{"formula": "RbRhO2", "sg": "R-3m", "xc": "DFT (r2SCAN)", "D_calc [g/cc]": 6.77, "energy above the convex hull of competing phases [meV per atom]": 4, "crystal binding energy relative to isolated atoms [eV/atom]": 4.15}
{"formula": "monoclinic YNiO3", "xc": "r2SCAN+U", "cell volume per atom [Å3/atom]": 10.6}
{"formula": "Na2WO4", "sg": "C2/c", "xc": "DFT (r2SCAN)", "D_calc [g/cc]": 5.57, "energy above the convex hull of competing phases [meV per atom]": 63, "crystal binding energy relative to isolated atoms [eV/atom]": 5.35}
{"formula": "SrAuAl", "sg": "I41md, tetragonal", "xc": "DFT (r2SCAN)", "D_calc [g/cc]": 6.58, "energy above the convex hull of competing phases [meV per atom]": 38, "crystal binding energy relative to isolated atoms [eV/atom]": 3.58, "DOS(E_F) [per eV per atom]": 0.59}
{"formula": "PbRuO4(100)", "sg": "P-421m, tetragonal", "case": "9.5 Å film", "xc": "DFT-PBEsol", "DOS near E_F (about ±0.2 eV) [states/eV per atom]": 0.437}
{"formula": "InAl2N3", "sg": "Cm, monoclinic", "case": "oxygen dopant on a nitrogen site (site 2 of 6), 1 in 18", "xc": "DFT (r2SCAN)", "theoretical maximum gap around the Fermi energy [eV]": 1.886, "theoretical energy gap between occupied and unoccupied states [eV]": 0.000}
{"formula": "LiAcTeF2", "sg": "R-3m, rhombohedral", "xc": "hybrid DFT (HSE06)", "magnetic moment [Bohr magnetons per atom]": 0.00}
{"formula": "tetragonal CsAuBr3 perovskite", "sg": "I4/mmm", "xc": "revPBE+D3(BJ)", "cell volume per atom [Å3/atom]": 34.8}
{"formula": "Ga2PSb", "sg": "P4/mmm, tetragonal", "case": "on the lattice of In2PSb", "xc": "WC", "DOS near E_F (about ±0.2 eV) [states/eV per atom]": 0.674}
{"formula": "TiMnAl", "sg": "Imma, orthorhombic", "xc": "DFT (r2SCAN)", "D_calc [g/cc]": 4.68, "crystal binding energy relative to isolated atoms [eV/atom]": 4.15, "DOS(E_F) [per eV per atom]": 0.77}
{"formula": "NaCl-type SrSe", "case": "at 8 GPa", "xc": "WC", "theoretical smallest direct gap [eV]": 2.282, "experiment": "SrSe (Fm-3m) at ambient pressure: smallest direct gap = 4.47 eV (single crystal, optical spectra)"}
{"formula": "OsO2Cl", "sg": "P4/mmm, tetragonal", "case": "wavelength: 633, thickness: 20", "xc": "PBEsol, for the best-conducting or the mean polarisation", "E_pl of the lowest plasmon mode (best-conducting or average polarization) [eV]": 5.66}